Calculated properties

At the r²SCAN level, MgMn3STe3 (Amm2) (remark: not the ground state) shows an atomic volume of 29.8 Å³/atom. According to r²SCAN, Ta2W3Mo2 (R-3m) has an atomic volume of 16.3 Å³/atom. According to r²SCAN, PtCu5 (Cmmm) (at 5 GPa) has an atomic volume of 11.8 Å³/atom. According to r²SCAN, Y3Pd2Al7 (R-3m) has an atomic volume of 18.8 Å³/atom. At the r²SCAN level, La6IrPd3 (P21/c) shows an atomic volume of 30.3 Å³/atom. According to SevenNet-l3i5+D3(BJ) (machine-learned potential), La6IrO12 (R-3) (+1% biaxial strain in the (0001) plane) has an atomic volume of 16.1 Å³/atom. At the r2SCAN+rVV10 level, ZrMoCo4 (F-43m) shows an atomic volume of 12.4 Å³/atom. According to r2SCAN+rVV10, lithium titanyl arsenate (Pnma) has an atomic volume of 11.4 Å³/atom. At the r2SCAN+SOC level, Mo2Ru3Ir2Rh (Amm2) shows an atomic volume of 14.1 Å³/atom. According to r²SCAN, Ba5Sr3Ni2 (Ibam) has an atomic volume of 49.5 Å³/atom. According to PET-OMat-S (machine-learned potential), CaPt2B2C (I4/mmm) has an atomic volume of 13.1 Å³/atom. According to r2SCAN+SOC, Ir5Ni (P4/mmm) has an atomic volume of 13.6 Å³/atom. Measurements on Cr3Si (Pm-3n) find a volume of 11.81 Å³/atom (diffraction). At the r²SCAN level, A15 trichromium silicide shows an atomic volume of 11.5 Å³/atom. According to r²SCAN, MgAlF5 (C2/c) has an atomic volume of 11.0 Å³/atom. At the r²SCAN level, Hf4BN2 (Cmcm) shows an atomic volume of 13.6 Å³/atom. According to PET-OMAD-S (machine-learned potential), Cd7S5Se2 (R3m) has an atomic volume of 25.7 Å³/atom. When NbPt2 (Immm) is measured, the volume is 15.60 Å³/atom (diffraction). According to r²SCAN, NbPt2 (Fd-3m) has an atomic volume of 16.5 Å³/atom. At the r2SCAN+rVV10 level, Na4Ac3PuS8 (R-3m) shows an atomic volume of 26.1 Å³/atom. According to r²SCAN, Cs3Ag2PbF9 (P-3m1) has an atomic volume of 18.8 Å³/atom. According to r2SCAN+U, Li2CaMnCl6 (R3) has an atomic volume of 21.9 Å³/atom. At the AM05 level, Li2MgCoN2 (R3m) (remark: not the ground state) shows an atomic volume of 9.3 Å³/atom. Measurements on LaFeO3 (Pnma) find a volume of 12.11 Å³/atom (diffraction). According to SCAN, cubic perovskite lanthanum ferrite has an atomic volume of 11.7 Å³/atom. At the r2SCAN+rVV10 level, Ge7SiTe8 (Fm-3m) shows an atomic volume of 25.9 Å³/atom. According to HSE06, CuAl3Ga2O8 (Imm2) has an atomic volume of 9.6 Å³/atom.